Computed values

tetragonal Ga₂Te₅ in I4/m, -1.2% uniaxial strain along [001]
functional: GGA-PBEsol
theoretical band gap: 0.8 eV
experiment: Ga2Te5 (I4/m): smallest direct gap 1.36 eV (film, optical absorption corrected for scattering)

triclinic C₁₄N₂H₆SeS in P1, at 6 GPa
functional: ωB97X
theoretical band gap: 6.3 eV

Ruddlesden–Popper NaPrTiO₄
functional: HSE
remark: 4f levels left out
theoretical band gap: 4.3 eV

monoclinic Nb₂Mo₂C₃ in C2/m
functional: r²SCAN
theoretical band gap: 0.0 eV

orthorhombic La₄PtTe₃ in Cmmm
functional: HSE
theoretical band gap: 0.0 eV

HfSc2B6 in P6/mmm
functional: HSE12
theoretical band gap: 0.0 eV

hexagonal MgPd₂In₃ in P6/mmm
functional: HSEsol
theoretical band gap: 0.0 eV

Zn4SnSe5 in I4/mmm, on the lattice of Cd4SnSe5
functional: HSE
theoretical band gap: 0.0 eV